Compound  Space group  Case  Functional  Remark  Volume per atom [Å³/atom]  measured
calcium nickel silicide CaNi2Si  R-3m  -  r2SCAN  -  16.8  CaNi2Si (P63/mmc): volume 17.16 Å³/atom (diffraction)
TiCu intermetallic  Pmma  -  LDA  doubtful: it relaxed to a cell whose proportions differ from the given one's by over 8%  13.1  TiCu (P4/mmm): volume 14.08 Å³/atom (diffraction)
Co2Ni3Cu  P4/mmm  -  PBEsol  -  10.5  -
BaInGa2Ge  Imm2  -  SevenNet-l3i5 (machine-learned potential)  -  25.3  -
calcium titanium oxide CaTi2O4  Cmcm  -  r2SCAN  -  10.7  volume 10.87 Å³/atom (diffraction)
PbC2O4  C2/c  under biaxial strain of +1.6% in the (010) plane  rev-vdW-DF2  -  13.5  -
PuS2  P4/nmm  -  r2SCAN  -  20.6  -
potassium rhodium oxide KRhO2  R-3m  -  LAK  -  13.1  -
Mg5Pd2Ga5 intermetallic  C2/m  -  r2SCAN  -  18.0  -
Co2Fe0.5Hf0.5Al  Fm-3m  random solid solution  r2SCAN  -  12.5  -
Zn5SeS3Te  Cm  -  r2SCAN  -  21.8  -
tin vanadium oxide SnV6O12  R-3  -  r2SCAN  -  10.0  -
Ti5WCo4  P4/mmm  -  EAM (force field)  -  14.8  -
CaHfO  P-3m1  -  r2SCAN  -  16.8  -
BaAg4 intermetallic  Fmmm  -  PBEsol  -  23.8  -
manganese nickel antimonide MnNi4Sb  C2/m  -  r2SCAN  -  12.5  -